In the lab, ZnS (P63mc) shows a density of 4.099 g/cm³ (6H). In the lab, ZnS (8-layer polytype, P63mc) shows a volume of 19.71 Å³/atom (diffraction). In the lab, ZnS (sphalerite, F-43m) shows a heat capacity of 46 J/(mol K). In the lab, ZnS (zincblende, F-43m) shows a bulk modulus of 76 GPa. Within r2SCAN, 6H-ZnS in P63mc is found to have a mean atomic volume Vat (T = 300 K) of 19.74 Å3/atom, a ρ(300 K) of 4.10 g/cm³, a static bulk modulus of 78 GPa, a bulk modulus (0 K) of 77 GPa, a bulk modulus (300 K) of 76 GPa and a heat capacity at constant pressure (T = 300 K) of 45.4 J/(mol K).
In experiments on ZrSiTe (P4/nmm), the volume is 21.58 Å³/atom (diffraction), the density is 6.309 g/cm³ (tetragonal, X-ray density from lattice parameters) and the bulk modulus is 40.9 GPa (single crystal, high-pressure single-crystal X-ray diffraction). Within r2SCAN+rVV10, tetragonal ZrSiTe in P4/nmm is found to have a mean atomic volume Vat (T = 300 K) of 22.62 Å3/atom, a ρ(300 K) of 6.04 g/cm³, a static bulk modulus of 37 GPa, a bulk modulus (0 K) of 35 GPa, a bulk modulus (300 K) of 33 GPa and a heat capacity at constant pressure (T = 300 K) of 70.2 J/(mol K).
cubic Al4SbAs3 in P-43m was studied in r2SCAN+rVV10, where its mean atomic volume Vat (T = 300 K) equals 24.41 Å3/atom, its ρ(300 K) equals 3.86 g/cm³, its static bulk modulus equals 71 GPa, its bulk modulus (0 K) equals 70 GPa, its bulk modulus (300 K) equals 70 GPa and its heat capacity at constant pressure (T = 300 K) equals 177.6 J/(mol K).
Within r2SCAN, hexagonal YCuIn in P-62m is found to have a mean atomic volume Vat (T = 300 K) of 21.20 Å3/atom, a ρ(300 K) of 6.98 g/cm³, a static bulk modulus of 80 GPa, a bulk modulus (0 K) of 81 GPa, a bulk modulus (300 K) of 82 GPa and a heat capacity at constant pressure (T = 300 K) of 75.0 J/(mol K).
Measurements on CdSiAs2 (I-42d) find a density of 5.12 g/cm³ (chalcopyrite, X-ray density, X-ray diffraction). Within r2SCAN, chalcopyrite CdSiAs2 in I-42d is found to have a mean atomic volume Vat (T = 300 K) of 24.11 Å3/atom, a ρ(300 K) of 5.00 g/cm³, a static bulk modulus of 68 GPa, a bulk modulus (0 K) of 67 GPa, a bulk modulus (300 K) of 66 GPa and a heat capacity at constant pressure (T = 300 K) of 91.2 J/(mol K).
Experimentally, AgAlS2 (I-42d) has a volume of 20.80 Å³/atom (diffraction) and a density of 3.94 g/cm³ (chalcopyrite). Within r2SCAN, chalcopyrite AgAlS2 in I-42d is found to have a mean atomic volume Vat (T = 300 K) of 21.42 Å3/atom, a ρ(300 K) of 3.86 g/cm³, a static bulk modulus of 70 GPa, a bulk modulus (0 K) of 69 GPa, a bulk modulus (300 K) of 68 GPa and a heat capacity at constant pressure (T = 300 K) of 88.0 J/(mol K).
Within r2SCAN, tetragonal MgPd5P in P4/mmm is found to have a mean atomic volume Vat (T = 300 K) of 15.25 Å3/atom, a ρ(300 K) of 9.14 g/cm³, a static bulk modulus of 158 GPa, a bulk modulus (0 K) of 155 GPa, a bulk modulus (300 K) of 150 GPa and a heat capacity at constant pressure (T = 300 K) of 168.7 J/(mol K).
As measured, W2C (hexagonal) has a density of 17.15 g/cm³ (X-ray). W2C in Pbcn was studied in r2SCAN, where its mean atomic volume Vat (T = 300 K) equals 12.53 Å3/atom, its ρ(300 K) equals 16.78 g/cm³, its static bulk modulus equals 351 GPa, its bulk modulus (0 K) equals 346 GPa, its bulk modulus (300 K) equals 343 GPa and its heat capacity at constant pressure (T = 300 K) equals 60.9 J/(mol K).
Within r2SCAN, orthorhombic TiTa2C3 in Immm is found to have a mean atomic volume Vat (T = 300 K) of 10.90 Å3/atom, a ρ(300 K) of 11.32 g/cm³, a static bulk modulus of 313 GPa, a bulk modulus (0 K) of 307 GPa, a bulk modulus (300 K) of 304 GPa and a heat capacity at constant pressure (T = 300 K) of 111.0 J/(mol K).
Within r2SCAN, monoclinic ScGa7N8 in Cm is found to have a mean atomic volume Vat (T = 300 K) of 11.84 Å3/atom, a ρ(300 K) of 5.65 g/cm³, a static bulk modulus of 187 GPa, a bulk modulus (0 K) of 182 GPa, a bulk modulus (300 K) of 182 GPa and a heat capacity at constant pressure (T = 300 K) of 286 J/(mol K).
In experiments on CuAlTe2 (I-42d), the density is 5.5 g/cm³ (chalcopyrite). Within r2SCAN+rVV10, tetragonal CuAlTe2 in I-42d is found to have a mean atomic volume Vat (T = 300 K) of 27.26 Å3/atom, a ρ(300 K) of 5.27 g/cm³, a static bulk modulus of 59 GPa, a bulk modulus (0 K) of 58 GPa, a bulk modulus (300 K) of 57 GPa and a heat capacity at constant pressure (T = 300 K) of 94.4 J/(mol K).
cubic Mn2RuSi in F-43m was studied in r2SCAN, where its mean atomic volume Vat (T = 300 K) equals 12.89 Å3/atom, its ρ(300 K) equals 7.70 g/cm³, its static bulk modulus equals 146 GPa, its bulk modulus (0 K) equals 144 GPa, its bulk modulus (300 K) equals 142 GPa and its heat capacity at constant pressure (T = 300 K) equals 94.4 J/(mol K).
Experimentally, Zn2Ge3O8 (P4332) has a volume of 10.65 Å³/atom (diffraction) and a density of 5.72 g/cm³ (ordered spinel, X-ray density). cubic Zn2Ge3O8 in P4_332 was studied in r2SCAN, where its mean atomic volume Vat (T = 300 K) equals 10.77 Å3/atom, its ρ(300 K) equals 5.65 g/cm³, its static bulk modulus equals 163 GPa, its bulk modulus (0 K) equals 159 GPa, its bulk modulus (300 K) equals 158 GPa and its heat capacity at constant pressure (T = 300 K) equals 234 J/(mol K).
As measured, TaGe2 (P6222) has a volume of 15.79 Å³/atom (diffraction) and a density of 11.392 g/cm³ (CrSi2 type, X-ray density). TaGe2 in P6222 was studied in r2SCAN, where its mean atomic volume Vat (T = 300 K) equals 16.19 Å3/atom, its ρ(300 K) equals 11.16 g/cm³, its static bulk modulus equals 162 GPa, its bulk modulus (0 K) equals 159 GPa, its bulk modulus (300 K) equals 156 GPa and its heat capacity at constant pressure (T = 300 K) equals 72.6 J/(mol K).
Within r2SCAN, trigonal GeSi7O16 in P3_121 is found to have a mean atomic volume Vat (T = 300 K) of 12.88 Å3/atom, a ρ(300 K) of 2.82 g/cm³, a static bulk modulus of 40 GPa, a bulk modulus (0 K) of 40 GPa, a bulk modulus (300 K) of 39 GPa and a heat capacity at constant pressure (T = 300 K) of 362 J/(mol K).
In experiments on ZnWO4 (P2/c), the volume is 11.07 Å³/atom (293 K, diffraction), the density is 7.8 g/cm³ (experimental density), the bulk modulus is 145 GPa (wolframite, powder, high-pressure x-ray diffraction) and the heat capacity is 125.5 J/(mol K) (298 K). Within r2SCAN, sanmartinite (ZnWO4) is found to have a mean atomic volume Vat (T = 300 K) of 11.08 Å3/atom, a ρ(300 K) of 7.82 g/cm³, a static bulk modulus of 158 GPa, a bulk modulus (0 K) of 153 GPa, a bulk modulus (300 K) of 148 GPa and a heat capacity at constant pressure (T = 300 K) of 113.4 J/(mol K).